Calculated properties

- Pd3Pb3Bi4 (space group Cmcm): r²SCAN formation energy -0.2 eV per atom
- hcp cobalt (space group P6$_3$/mmc, #194): r²SCAN elastic compliance sum S$_{11}$ + S$_{12}$ at 0 K 2.08 1/TPa, compliance coefficient S13 (0 K) -0.68 1/TPa, compliance coefficient S33 (0 K) 3.03 1/TPa
- ScInGa2 (space group P4/mmm): r²SCAN shear modulus μ 32.9 GPa, Young modulus 86.3 GPa, Poisson ratio 0.31, calculated density 6.57 g/cm3, incompressibility K 75.7 GPa, A^U 0.24
- V$_5$CrRu$_2$ (space group I4/mmm, #139): r²SCAN local magnetic moment on Cr 1.06 Bohr magnetons, local magnetic moment on Ru 0.20 Bohr magnetons
- SrIn$_2$P$_2$ (space group R$\bar{3}$m, #166): r2SCAN with spin–orbit coupling (remark: The undoped crystal's own electrons and holes change the coefficient by 10 μV/K or more up to 10¹⁸ per cm³ at 900 K, and the second set's often at heavier doping and lower temperature too. Those values hang on the gap, and on giving electrons and holes the same relaxation time. r2SCAN usually makes a gap too narrow. HSE06 gives these bands a gap of 0.95 eV) carrier concentration n = p in the undoped material at 600 K 6.5e+15 cm^-3, carrier concentration n = p in the undoped material at 900 K 1.9e+17 cm^-3
- LaPaC$_2$ (space group R$\bar{3}$m, #166): r²SCAN B$_0$ 132 GPa
- RbSb$_2$(PO$_4$)(SO$_4$)$_2$ (space group P$\bar{1}$, #2): r²SCAN E above hull 0.0 meV/atom, cohesive energy E$_c$ 4.49 eV per atom, calculated density 3.86 g/cm3, DFT+SOC formation energy -1.753 eV per atom
- wolframite nickel tungstate, +1.5% uniaxial strain parallel to [010]: HSE unit cell dimension a 4.590 Å, cell parameter along the b axis 5.759 Å, c lattice constant 4.900 Å, calculated density 7.859 g/cm3, average nearest-neighbor distance ⟨d$_{NN}$⟩ 1.873 Å, shortest O–neighbor distance in the first coordination shell 1.797 Å [measured: NiWO4 (monoclinic wolframite, P2/c): a = 4.599, c = 4.907 Å (diffraction, on the paper's own axes)]
- Y2Ru5Ga9 (space group I4/mmm): r²SCAN bulk resistivity times mean free path along the axis where the product is largest 46.0 ×10⁻¹⁶ Ω m²
- ZrTi$_5$C$_3$ (space group C2/m, #12): r²SCAN (remark: metallic, and in good metals electrons carry most of the heat) electronic thermal conductivity κ$_e$ at room temperature estimated using the Wiedemann-Franz law 18 W/mK, bulk modulus divided by modulus of rigidity 1.75, longitudinal speed of sound 8.17 km s⁻¹, speed of sound (transverse waves) 4.65 km s⁻¹, Debye sound velocity v$_D$ 5.17 km s⁻¹, θ$_D$ 641 K, amorphous limit of the lattice thermal conductivity 1.7 W/mK
- Zn2SnGeN4 (space group Pc): GGA-PBEsol electron band mass 0.11 m_0
- Ni$_{10}$Sn$_5$P$_3$ (space group P$\bar{1}$, #2): r²SCAN Ni–P nearest-neighbor distance 2.18 Å, Ni–Sn nearest-neighbor distance 2.52 Å
- (101)-oriented ScZrCo$_2$Al surface (space group Imm2, #44), outermost layer Sc, subsurface 2 Co: r²SCAN electron work function 2.9 eV
- Ca3CuGa2P3S (space group R3m): DD-r2SCANH with spin-orbit coupling calculated E$_g$ 0.8 eV
- SrMn$_2$F$_6$ (space group C2/m, #12): r2SCAN+U rms displacement of F along the a axis at 298 K 0.150 Å, rms displacement of F along the b axis at 298 K 0.159 Å, F c-axis RMS displacement at 298 K 0.146 Å
- vanadium oxydifluoride (VOF$_2$) (space group Cc, #9): r2SCAN+U formation energy -2.9 eV per atom